PbSr₂ [Pnma] by HSE06+SOC -> ratio of electrical conductivity to relaxation time at 600 K without doping 0.63 ×10¹⁸ per Ω m s, ratio of electrical conductivity to relaxation time at 900 K without doping 1.5 ×10¹⁸ per Ω m s
Li₂CaGeO₄ (lithium calcium germanate) [I4̄2m] by r2SCAN meta-GGA -> number of electrons in occupied 4s states per Ge atom 0.5, Ge 4s-band center vs. VBM (occupied states) -5.99 eV, number of electrons in occupied 4p states per Ge atom 1.0, Ge 4p-band center vs. VBM (occupied states) -3.28 eV, number of electrons in occupied 2p states per O atom 5.2, O 2p-band center vs. VBM (occupied states) -1.58 eV
As₂Se₃ (diarsenic triselenide) [P1̄], evaluated at temperature T = 300 K by r²SCAN+rVV10 -> lattice heat conductivity 0.81 W/(m K), isotopically pure κ_ph 0.82 W/(m K), lattice thermal conductivity κ_L for 100 nm grains 0.69 W/(m K), lattice heat diffusivity 0.57 mm²/s, constant-volume volumetric heat capacity ρc_v 1.42 MJ/(m³ K), heat-capacity-weighted mean anharmonic linewidth relative to frequency (%) 1.9 [measured: As2Se3 (amorphous): thermal conductivity = 0.205 W/(m K)]
C18H20N6O10 [C2] by r²SCAN+rVV10 -> shear modulus 7.4 GPa, Young modulus 19.6 GPa, Poisson's ratio σ 0.32, ρ_calc 1.62 g/cc, hydrostatic bulk modulus 16.2 GPa, Ranganathan–Ostoja-Starzewski anisotropy index 1.7
BiSbO₄ (bismuth antimonate) [Cmmm] by DFT (PBEsol) -> harmonic mean of the directional hole effective masses 0.677 mₑ, 50th-percentile optical transition energy 5.555 eV
PRbS₂Se [Immm], evaluated at temperature T = 300 K by r²SCAN+rVV10 -> lattice contribution to the thermal conductivity parallel to a 1.1 W/(m K), κ_ph ∥ b 0.40 W/(m K), lattice thermal conductivity along [001] 0.61 W/(m K)
BiRh₂Sn [Pmc2₁] by r2SCAN meta-GGA -> computed fundamental gap including spin–orbit effects 0.00 eV
Au₂Cs₂Te₄V [C222] by r²SCAN+rVV10 -> unsigned on-site spin magnetic moment (V, w/ SOC) 1.48 μ_B, net spin magnetisation including spin-orbit coupling 1.02 μB per formula unit
WTiSn2Se8 [C2/m], +1% biaxial strain in the (001) plane by r2SCAN meta-GGA -> lattice parameter a 13.20 angstrom, cell parameter along the b axis 7.902 angstrom, unit-cell parameter c 7.185 angstrom, ρ_calc 5.839 g/cc, avg. NN distance r_NN 2.584 angstrom, shortest center-to-vertex distance in the Sn coordination polyhedron 2.751 angstrom
Pb₄Se₃Te, two-dimensional crystal by HSEsol -> computed bandgap energy 1.53 eV
L12 CrPt₃ by HSEsol -> spin magnetic moment μ_S on the chromium atom 3.29 μ_B, spin magnetic moment μ_S on the platinum atom 0.14 μ_B [measured: ordered moment = 2.88 μB (for Cr, polarized neutron diffraction), ordered moment = 0.27 μB (Cu3Au type, for Pt, ordered state)]
Ag₃N₅O₆ [Cmc2₁], (100) face, O termination above NO by r2SCAN meta-GGA -> computed surface electronic gap 2.13 eV